Formula; Space group; Theory; Volume [Å3/atom]; measured
C6HN2OS4; Fdd2; r²SCAN+rVV10; 13.5; volume = 15.56 Å³/atom (296 K, diffraction)